First-principles data

Heusler Co2FeGe (Fm-3m), (331) surface by r²SCAN+rVV10 -> γ_surf 2.55 J/m2
AsBi4P (Cm) by HSE06+D3(BJ) (remark: doubtful: the cell and its end members may not have kept one structure) -> mixing energy relative to AsP5 and AsBi5 in the Cm structure 27.34 meV atom⁻¹
C5P4 (R3c, No. 161) by HSE06+D3(BJ) -> computed band-gap energy 3.44 eV
CoAs2O6 (P-31m) by HSE06 hybrid DFT (remark: not the ground state) -> largest local magnetic moment (spin contribution) 2.757 Bohr magnetons [experimental value: ordered moment 2.66 μB (for Co, low-temperature neutron powder diffraction)]
Sc6Ba5O14 (Cmc21, No. 36), Mg replacing Sc by the study of a defect in DD-RSH-CAM (with r²SCAN's lattice and size correction) -> DD-RSH-CAM donor transition level below the conduction band minimum 4.11 eV, DD-RSH-CAM acceptor transition level of the defect relative to the valence band maximum 2.80 eV, DD-RSH-CAM energy separation between the deepest defect level and the nearer of the VBM and CBM 2.80 eV
Be4B/H-terminated diamond(001) interface by r2SCAN meta-GGA -> interface energy E_int 1.85 J/m2
Bi4Se3(0001)/ilmenite-type CaSnO3(0001) junction by r²SCAN+rVV10 (remark: this method failed a lab check: work of separation) -> ideal work of separation (W_sep) 0.352 J/m2
CaS2C2N2 (C2/c, No. 15), O replacing N by r²SCAN with HSE06 band edges -> zero-phonon transition energy for hole capture by the q = 0 defect 2.40 eV